ZrO2–TeO2 glass (42 mol% ZrO2, 58 mol% TeO2) by r2SCAN+rVV10 (remark: a learned potential made the glass) => gravimetric density 5.262 g/cm^3, E 61.472 GPa, average coordination number of the cations 4.940, bond length (mean) 2.049 Å, formation energy per atom (E_form) -2.164 eV/atom
tetragonal BiOCl, O vacancy by r2SCAN+rVV10 with HSE06 band edges (remark: further charges may be stable) => transition level ε(2+/0) measured from the VBM 2.43 eV, transition level ε(2+/0) measured down from the CBM 1.15 eV
cubic quadruple perovskite LaMn7O12 by r2SCAN => total magnetic moment per atom 1.4 Bohr magnetons per atom; vs observed: LaMn7O12 (C2/m): net moment = 0.2 μB/atom (a remanent moment, at a low temperature, by magnetisation measurements, on a polycrystal)
FrCuMgSe2 (Cmme) by HSE06 => theoretical energy band gap 3.3 eV